Compound	Space group	System	Theory	Theoretical band gap [eV]	expt.
titanium zinc silicide TiZn₂Si	P4/mmm, #123	ε_biax = -1% in the (001) plane	HSE06 hybrid DFT	0.00	-
YSiTe₃	P-31m, #162	-	HSE06 hybrid DFT	1.49	-
yttrium rhodium boride YRh₂B₂	Fddd, #70	in the CaRh₂B₂ lattice	HSE06 hybrid DFT	0.00	-
Cs2LiGdAt6	Fm-3m	-	HSE06 hybrid DFT	3.33	-
titanium vanadium germanide Ti₈VGe₂	C2/m, #12	-	r2SCAN meta-GGA	0.00	-
Y6Co2Bi	Immm	-	r2SCAN meta-GGA	0.00	-
manganese tantalum sulfide MnTa₄S₁₀	R3m, #160	-	HSE06 hybrid DFT	0.00	-
EuAlTaO5	C2/c	-	HSE06 hybrid DFT	1.73	-
Li2SO4·H2O	P21	-	r2SCAN0	8.89	-
silver copper chloride Ag₄CuCl₅	R3m, #160	-	TPSS	0.48	-
Zn₃Mg₃Se₅Te	P3m1, #156	-	HSE06 hybrid DFT	1.73	-
GaSb₁₋ₓPₓ (x = 0.889)	F-43m, #216	random-alloy phase	HSE06 hybrid DFT	2.00	-
hafnium vanadium oxide HfV₃O₈	C2/m, #12	-	AM05	0.00	-
rock-salt BaO	Fm-3m	+1% biaxial strain in the (001) plane, other dimensions held	GLLB-SC	4.65	unstrained BaO (rocksalt, Fm-3m): band gap = 4.0 eV
lanthanum manganese aluminum nitride LaMn₃AlN₄	P4/mmm, #123	-	r2SCAN meta-GGA	0.00	-
nickel aluminum sulfide NiAl₂S₄	C2/m, #12	in the NiGa₂S₄ lattice	HSE06 hybrid DFT	2.47	-
MgCaSrPAs	Cmc2₁, #36	-	PBE0	2.49	-
tin vanadium oxide SnVO₄	Cmmm, #65	-	HSE06 hybrid DFT	2.76	-
CuC5O2N2H3Br	Pmc21	-	HSE06 hybrid DFT	1.60	-
Pt₅Zn₄In intermetallic	P4/mmm, #123	-	r2SCAN meta-GGA	0.00	-
lanthanum antimonide LaSb	P4/mmm, #123	(110)-oriented surface, 17.5 Å slab	DFT-LDA	0.00	bulk LaSb (NaCl type, Fm-3m): band gap = 0 eV (a metal, no gap)
GaLaOS₂	Pbcm, #57	-	r2SCAN meta-GGA	2.33	band gap = 3.0 eV (diffuse reflectance)
MAX-phase InZr₂N	-	[0001] axis strained uniaxially by +1.5%	DFT-LDA	0.00	-
Ti₄CoNiAl₅ intermetallic	Pm, #6	ε_biax = -1% in the (010) plane	HISS	0.00	-